DFT results

- orthorhombic Hf$_2$Al in No. 63: HSE06 ΔH$_f$ -0.25 eV per atom
- triclinic Zr$_9$Nb$_{11}$Si$_{16}$ in No. 2, no spin: r2SCAN ΔH$_f$ -0.93 eV per atom
- orthorhombic MgSnO$_3$ in No. 63: MACE-MPA-0+D3(BJ) (machine-learned potential) ΔH$_f$ -2.21 eV per atom
- tetragonal ordered NdCd$_{0.5}$Hg$_{0.5}$ in No. 123, 1 + 1 superlattice: r2SCAN (remark: doubtful: the cells may be in different spin or electronic states, so their differences needn't come from the stated change) ΔH$_f$ -0.50 eV per atom
- hexagonal Ir$_6$Ge$_2$Si in No. 174: SOGGA ΔH$_f$ -0.10 eV per atom
- tetragonal Nb$_3$Au$_2$ in No. 139: r²SCAN-L ΔH$_f$ -0.15 eV per atom
- monoclinic YGa$_2$BO$_6$ in No. 15: r2SCAN ΔH$_f$ -2.65 eV per atom
- rhombohedral NaLiHg$_2$F$_6$ in No. 148: r2SCAN ΔH$_f$ -2.16 eV per atom
- monoclinic TlCrS$_2$ in No. 11: r2SCAN ΔH$_f$ -0.84 eV per atom
- CsCl-type YCu: MACE-MPA-0 (a learned potential that was trained on PBE), at its own relaxed structure and not DFT's ΔH$_f$ -0.24 eV per atom; vs expt.: formation enthalpy = -39 kJ/mol
- monoclinic Na$_2$LaBiTe$_4$ in No. 10: OFR2 ΔH$_f$ -1.05 eV per atom
- Mo3VS8 in Imm2: MS0 (remark: doubtful: it includes the strain energy of another functional's geometry) ΔH$_f$ -0.84 eV per atom
- trigonal RbScS$_2$O$_8$ in No. 164: LDA ΔH$_f$ -2.39 eV per atom
- monoclinic CaNiSi in No. 14: r2SCAN ΔH$_f$ -0.60 eV per atom
- Rb4Mg3H10 in Cmce: r2SCAN ΔH$_f$ -0.33 eV per atom
- Ti2AuC in R3m: PBEsol ΔH$_f$ -0.70 eV per atom
- Ta4W in I4/m: r2SCAN ΔH$_f$ -0.05 eV per atom
- cubic Tl5AsBr8 in F-43m: r²SCAN+rVV10 ΔH$_f$ -0.69 eV per atom
- trigonal ordered Sn$_{0.125}$Ge$_{0.125}$Si$_{0.75}$ in No. 156: r²SCAN+SOC (remark: doubtful: it includes the strain energy of another functional's geometry) ΔH$_f$ 0.11 eV per atom
- triclinic Ba$_7$Ta$_3$O$_{15}$ in No. 1: r2SCAN ΔH$_f$ -3.13 eV per atom
- BiNiRhO6 in P42nm: r²SCAN+U ΔH$_f$ -0.98 eV per atom
- KTlSe3 in Cmc21: r2SCAN ΔH$_f$ -0.63 eV per atom
- monoclinic LiBO$_2$: BLYP ΔH$_f$ -2.55 eV per atom; vs expt.: formation enthalpy = -243.4 kcal/mol, or -2.639 eV/atom (298 K, solution calorimetry)
- tetragonal Sr$_5$Cu$_2$O$_8$ in No. 139: r2SCAN ΔH$_f$ -2.27 eV per atom